compound; space group; case; theory; remark; result; experimental value
LaGa2Ge2; R-3m; no spin; r²SCAN; -; K0 65 GPa; -
merenskyite (PdTe2); -; under biaxial strain of +1.6% in the (0001) plane; r²SCAN; -; "lowest zone-center optical phonon frequency (negative if imaginary) 65.76 cm⁻¹; ab-plane electron-phonon resistivity at room temperature 23.80 μΩ-cm; c-axis electron-phonon resistivity at room temperature 28.96 μΩ-cm; electron-phonon coupling constant λ 0.584; electron mean free path at room temperature 6.282 nm"; "unstrained PdTe2 (CdI2 type, P-3m1): resistivity = 60 μΩ cm (ceramic, 300 K, electrical resistivity); unstrained PdTe2 (P-3m1): electron–phonon coupling constant = 0.572 (by McMillan's formula, McMillan equation); unstrained PdTe2 (hexagonal layered P-3m1): resistivity = 24 μΩ cm (single crystal, in the basal plane, 300 K, four-probe electrical resistivity)"
chalcopyrite LiGaTe2; I-42d; -; PBEsol; without LO-TO splitting; maximum zone-center phonon frequency (no LO-TO splitting) 321 cm⁻¹; highest zone-centre phonon = 340 cm⁻¹ (Raman and infrared spectra)
antifluorite Li2Se; Fm-3m; P = 6 GPa; PBEsol; -; "lattice parameter along the a axis 5.723 Å; crystallographic density Dx 3.290 g/cm^3; average nearest-neighbor distance ⟨dNN⟩ 2.478 Å; shortest bond length from Li to its first coordination sphere 2.478 Å; maximum distance from Li to its first-shell neighbors 2.478 Å; relative change in volume ΔV/V0 -12.24 %"; "Li2Se (Fm-3m) at ambient pressure: density = 2.91 g/cm³; Li2Se (anti-fluorite, Fm-3m) at ambient pressure: a = 6.02 Å (298 K)"
AgCuHgI4; P222; -; PET-MAD-S 1.6 (machine-learned potential); -; E_f -0.44 eV per atom; -
fcc Au; -; -; PBEsol; -; "electron-phonon coupling constant λ 0.165; electron mean free path at room temperature 36.18 nm"; electron–phonon coupling constant = 0.13 (femtosecond pump-probe reflectivity)
Rb2Pt3Te4; Fddd; -; HSE06; -; computed E_gap 1.50 eV; -
TiPdSi; F-43m; -; PET-OMAD-S (machine-learned potential); -; "mean phonon thermal conductivity κph at a temperature of 300 K 29.54 W m-1 K-1; isotopically pure lattice thermal conductivity κ_pure at room temperature, averaged over x, y and z 31.83 W m-1 K-1"; -